formula & space group & system & functional & calculated VBM–CBM gap [eV] & expt. \\
\hline
TaFeNiIr & Pmmm & - & r²SCAN & 0.00 & - \\
K3Na2InBr6 & C2/m & - & HSE06 & 3.81 & - \\
Pd6Au2Zn3Cd & I4mm & - & AM05 & 0.00 & - \\
YAgSn & P-6m2 & - & HSE06 & 0.00 & - \\
La3FeAl3Si2 & P-62m & (10-10) slab, slab thickness = 18.3 Å & HISS & 0.00 & - \\
W2Si3C5 & Imm2 & - & HSE06 & 0.00 & - \\
Ge2H6O2Se & Cmcm & in the unit cell of Ge2H6O2S & HSE06+D3 & 3.84 & - \\
MnAl6Ge2 & P-62m & on the lattice of MnAl6Sn2 & LDA & 0.00 & - \\
LiNCO & Cmcm & - & HSE06 & 5.92 & - \\
Na8Sb2Se & Immm & - & HSE06 & 0.92 & - \\
germanium phosphide & P63/mmc & - & HSE06 & 0.88 & GeP (C2/m): band gap 0.9 eV \\
Sr3Co2O6 & C2/c & - & HSE06 & 2.76 & - \\